DFT results

formula; space group; system; expt.; method; net spin moment [Bohr magnetons per atom]
V7Fe6B8; P6/m; -; -; r2SCAN meta-GGA; 0.00
tetragonal CsTlMnCl4; P4/nmm, No. 129; -; -; r2SCAN+U+rVV10; 0.00
cubic MnCoRuSb; F-43m, No. 216; -; -; r2SCAN meta-GGA; 1.25
trigonal VSnS3Se; P3m1, No. 156; using the VPtS3Se cell parameters; -; rVV10; 0.17
trigonal CaLaCo; P-3m1, No. 164; -; -; r2SCAN meta-GGA; 0.00
monoclinic Cr2PaMoO8; C2, No. 5; -; -; r2SCAN+U; 0.58
Co2FeSi; Fm-3m; -; saturation moment per atom 1.492 μB (L2_1 Heusler, 5 K, SQUID magnetometry); revPBE+D3; 1.35
rhombohedral CdLa2MnO6; R3, No. 146; R3 ordering, 43% unlike pairs; -; HSE06 hybrid DFT; 0.30